Simulation summary

AlCu5 [P-62m] / MACE-MPA-0 (machine-learned potential) / E_form -0.1 eV/atom
V3AuN [Pm-3m] / r²SCAN / E_form -0.7 eV/atom
inverse Heusler GaCoFe2 / r²SCANh / E_form -0.1 eV/atom
Co9Cu3O16 [Cm] / r²SCAN+U / E_form -1.2 eV/atom
MgCa12Ba3 [P4/mmm] / r²SCAN / E_form 0.0 eV/atom
Cu3Mo [Pmmm] / PET-OMat-S (machine-learned potential) / E_form 0.2 eV/atom
ordered K0.5Na0.5PbCl3 [R3] / r²SCAN+rVV10 / E_form -1.7 eV/atom
scandium niobate [C2/m] / SevenNet-l3i5 (machine-learned potential) / E_form -3.0 eV/atom
InPO2S2 [P1] / r²SCAN / E_form -1.3 eV/atom
ZnAu2GeTe4 [I-42m] / PBEsol / E_form -0.1 eV/atom
Fe6C [C2/m] / r²SCAN / E_form 0.1 eV/atom
In2Se3 [R3m] / rev-vdW-DF2 / E_form -0.5 eV/atom; vs experiment: formation enthalpy -0.5717 eV/atom (recommended value from an assessment of experiments)
WCo4Au4 [Cm] / HSE06 (remark: doubtful: it includes the strain energy of another functional's geometry) / E_form 0.2 eV/atom
RhRuP [F-43m] / HSE06 (remark: doubtful: it includes the strain energy of another functional's geometry) / E_form -0.7 eV/atom
KSr16Bi7Sc7IO48 [P-1] / HSE06 / E_form -2.4 eV/atom
InGa3P3Sb [P3m1] / AM05 / E_form -0.2 eV/atom
ScPt2Ge [P63/mmc] / r²SCAN / E_form -1.0 eV/atom
Ni2Pt2Co3Pd3 [P4mm] / MACE-MPA-0 (machine-learned potential) / E_form 0.0 eV/atom
TaZrSc2N5 [P-1] / r²SCAN / E_form -1.8 eV/atom
ordered LaPd2Ge0.5Si1.5 [P-4m2] / r²SCAN / E_form -0.9 eV/atom
PtMn2Mo [P4/mmm] / PET-OMat-S (machine-learned potential) / E_form -0.2 eV/atom
Cu2MgCa2 [C2/c] / r²SCAN / E_form -0.1 eV/atom